We ran r²SCAN on Al₄PdIr₂La (#166) and found that its nearest-neighbour bond length d(Pd–Al) is 2.51 Å, its nearest-neighbour bond length d(Ir–Al) is 2.56 Å and its nearest-neighbour bond length d(La–Al) is 3.18 Å.

When electrons in Cu2ScInO4 (P-3m1) is calculated with r²SCAN + SOC (remark: The undoped crystal's own electrons and holes change the coefficient by 10 μV/K or more up to 10¹⁸ per cm³ at 900 K, and the second set's often at heavier doping and lower temperature too. Those values hang on the gap, and on giving electrons and holes the same relaxation time. r2SCAN usually makes a gap too narrow. HSE06 gives these bands a gap of 2.10 eV), the S at carrier concentration 1e+18 cm⁻³ and T = 900 K is -473 uV/K, the S at carrier concentration 1e+19 cm⁻³ and T = 900 K is -363 uV/K and the S at carrier concentration 1e+20 cm⁻³ and T = 900 K is -176 uV/K.

We ran HSE on 6H-MnSrO₃ and found that its calculated Eg is 3.01 eV. Experimentally, MnSrO3 (4H hexagonal perovskite, P63/mmc) has a band gap of 2.5 eV (film, UV-Vis transmission).

When AgLa₃O₆ (#10) is calculated with r²SCAN, the electron Fröhlich parameter αe is 3.41, the conduction-band polaron binding energy is 186 meV, the conduction-band polaron mass is 4.2 m0, the Fröhlich α (holes) is 3.73, the polaron binding energy Ep (holes) is 205 meV and the hole-polaron mass m_pol is 5.8 m0.

When HfAg₂F₆ (#189) (at 300 K) is calculated with r²SCAN, the third- to second-order force ratio F3/F2 in percent at classical thermal displacements is 17, the four-phonon share of heat-carrying phonon scattering in per cent is 23 and the coherence contribution to lattice thermal conductivity in percent is 25.

When GaZnIrCa (#12) is calculated with r²SCAN, the elastic constant C46 is 2.5 GPa.

When Zr2TiV (Fm-3m) is calculated with r²SCAN, the V/N is 20.1 Å³/atom.

We ran r²SCAN on AuAgNi (#129) and found that its formation enthalpy is 0.04 eV atom⁻¹.

We ran r²SCAN on Zn₂Au₇Ag (#139) and found that its resistivity × MFP, worst axis is 12.3 ×10⁻¹⁶ Ω m².

We ran r²SCAN on Sn₄O₇F (#44) and found that its magnetization M is 0.00 μ_B/atom.

We ran r²SCAN on GaCo₄Zr (#216) and found that its imaginary part of the interband dielectric function at 0.5 eV is 45, its imaginary part of the interband dielectric function at 0.75 eV is 40, its imaginary part of the interband dielectric function at 1 eV is 43, its imaginary part of the interband dielectric function at 1.25 eV is 45, its imaginary part of the interband dielectric function at 1.5 eV is 39 and its imaginary part of the interband dielectric function at 2 eV is 32.

When Y(HCO₂)₃ (#160) is calculated with r²SCAN, the average electron effective mass is 1.30 m0.

We ran r²SCAN with HSE06 band edges on Asᵢ in wurtzite AlAs (in the growth that favours it most) (remark: further charges may be stable) and found that its formation energy (EF = Eg/2) is 3.16 eV.

We ran r²SCAN with HSE06 band edges on Eu_Bi in epsilon-Bi₂O₃ and found that its ZPL for capture of a valence-band hole (initial charge state -1) is 2.29 eV, its relaxation energy E_rel (hole capture, initial charge -1) is 0.54 eV, its average phonon energy for hole capture in charge state -1 is 43 meV, its lower bound on the HR factor for hole capture at charge -1 is 12.5, its classical activation energy for non-radiative capture of a hole by the defect with charge -1 is 1.42 eV and its peak photon energy emitted if hole capture by the -1 charge state is radiative is 1.75 eV.

We ran r²SCAN+rVV10 on Sn5GeSe6 (C2/m) and found that its V/N is 26.0 Å³/atom.

We ran r²SCAN on Fe₄TmSi₂ (#58) and found that its density is 7.64 g/cm3, its E_hull (compound itself excluded from the hull) is 12 meV atom⁻¹ and its density of states at the Fermi level is 0.41 per eV per atom.